{"compound": "Lu2MnSe4", "space_group": "Fd-3m", "method": "r2SCAN", "volume [Å³ per atom]": 26.5}
{"compound": "U2Rh2Sn", "space_group": "P4/mbm", "experiment": "band gap = 0 eV (metallic, no gap)", "method": "r2SCAN", "computed band gap with spin-orbit coupling [eV]": 0.00}
{"compound": "InGaAsSb", "space_group": "Pmm2", "system": "uniaxial strain ε = -3% along [100]", "method": "MACE-MPA-0+D3(BJ) (machine-learned potential)", "lowest optical phonon at the zone centre (negative if imaginary) [cm⁻¹]": 32.75}
{"compound": "Sr2Cu3AuAl4", "space_group": "P-4m2", "method": "r2SCAN", "colour CIELAB (L*)": 86, "colour CIELAB (a*)": 2, "colour CIELAB (b*)": 5, "colour CIELAB (C*)": 5}
{"compound": "Ba2Gd2Co4O11", "space_group": "P2/m", "method": "r²SCAN+U", "field gradient Vzz (Ba) [×10²¹ V/m²]": -6.45, "field gradient's asymmetry (Ba)": 0.99, "quadrupole coupling size (Ba) [MHz]": 36.8, "highest NQR line (Ba) [MHz]": 21.2, "field gradient Vzz (Gd) [×10²¹ V/m²]": 2.94, "field gradient's asymmetry (Gd)": 0.39}
{"compound": "α-GeTe", "experiment": "highest zone-centre phonon = 123 cm⁻¹ (Raman)", "method": "r²SCAN+rVV10", "remark": "without LO-TO splitting", "highest zone-center phonon [cm⁻¹]": 151}
{"compound": "KAc5Se8", "space_group": "I-4", "method": "r²SCAN+rVV10", "field gradient Vzz (K) [×10²¹ V/m²]": 0.87, "field gradient's asymmetry (K)": 0.00, "quadrupole coupling size (K) [MHz]": 1.27, "highest NQR line (K) [MHz]": 0.634}
{"compound": "CdInSbSe", "space_group": "R3m", "system": "121Sb Mössbauer spectrum", "method": "r²SCAN+rVV10", "isomer shift against InSb (Sb) [mm/s]": 0.72, "quadrupole coupling (Sb) [mm/s]": 1.48, "field gradient Vzz (Sb) [×10²¹ V/m²]": -3.38, "field gradient's asymmetry (Sb)": 0.00}
{"compound": "CCl3F3Ge", "space_group": "C2/m", "system": "uniaxial strain ε = +2% along [100]", "method": "G0W0+BSE", "binding energy of the lowest direct exciton [eV]": 2.914, "energy of the lowest bright exciton [eV]": 6.218, "refractive index at 589 nm with excitons": 1.533}
{"compound": "Cu2AlSe2S", "space_group": "Cc", "method": "r2SCAN", "shear modulus [GPa]": 25.4, "Young's modulus [GPa]": 68.6, "Poisson ratio": 0.35, "density [g/cm³]": 4.73, "hydrostatic bulk modulus [GPa]": 76.1, "universal anisotropy index": 1.1}
{"compound": "AuNp(PO4)2", "space_group": "P-1", "method": "r²SCAN+U", "other spins edge below the valence band top [eV]": 0.04, "other spins edge above the conduction band bottom [eV]": 0.84}
{"compound": "ZrSHBr", "space_group": "R3m", "system": "sheet, 2-layer slab", "method": "PET-OMat-S+D3(BJ) (machine-learned potential)", "cleavage energy [J/m²]": 0.45}
{"compound": "Ca2EuSbBr3", "space_group": "P4/mmm", "method": "r²SCAN+rVV10", "electron density of states mass [m_e]": 0.87, "effective density of conduction states at 300 K [per cm³]": 2e+19, "distance to the next conduction band of its spin [eV]": 0.00, "hole mass [m_e]": 11, "hole density of states mass [m_e]": 4.6, "effective density of valence states at 300 K [per cm³]": 2.5e+20}
{"compound": "ZrAu4Ga2", "space_group": "R-3m", "method": "r2SCAN", "resistivity times mean free path along worst axis [×10⁻¹⁶ Ω m²]": 16.0}
{"compound": "EuReO4", "space_group": "Cmcm", "method": "r2SCAN", "field gradient Vzz (Re) [×10²¹ V/m²]": 9.50, "field gradient's asymmetry (Re)": 0.06, "quadrupole coupling size (Re) [MHz]": 446, "highest NQR line (Re) [MHz]": 134}
{"compound": "SrGaO(BO3)", "space_group": "Pbam", "method": "r2SCAN", "remark": "has imaginary modes; without LO-TO splitting", "highest zone-center phonon [cm⁻¹]": 1365}
{"compound": "Lu2CoB6", "space_group": "Pbam", "method": "r2SCAN", "electrons per atom (filled shells, Lu 5d)": 2.2, "band centre from the Fermi level (filled shells, Lu 5d) [eV]": -4.30, "electrons per atom (filled shells, Lu 4f)": 14, "band centre from the Fermi level (filled shells, Lu 4f) [eV]": -4.13, "electrons per atom (filled shells, Co 3d)": 7.7, "band centre from the Fermi level (filled shells, Co 3d) [eV]": -2.53}
{"compound": "SrPb5Te6", "space_group": "C2/m", "method": "r²SCAN+rVV10", "volume [Å³ per atom]": 34.8}
{"compound": "PbNb3S6", "space_group": "P6_3/mcm", "method": "r2SCAN", "reflectance (450 nm) [%]": 34, "reflectance (550 nm) [%]": 35, "reflectance (633 nm) [%]": 37, "reflectance (650 nm) [%]": 37}
{"compound": "Li3Mg22ZrGe13", "space_group": "R3", "method": "r2SCAN", "shear modulus [GPa]": 40, "Young's modulus [GPa]": 95}
{"compound": "RbCrW2O8", "space_group": "P-3m1", "method": "HSE06", "sizes of the largest moments within atomic spheres (Cr) [μB]": 2.41}
{"compound": "NbNiCuIn", "space_group": "F-43m", "method": "HSE06", "remark": "without LO-TO splitting", "highest zone-center phonon [cm⁻¹]": 191}
{"compound": "Cs3KRb2S6", "space_group": "Imm2", "method": "LDA", "remark": "doubtful: it includes the strain energy of another functional's geometry", "formation energy [eV per atom]": -1.04}
{"compound": "C6H12Se2", "space_group": "P-1", "method": "RS-DDH+SOC", "computed band gap [eV]": 4.11}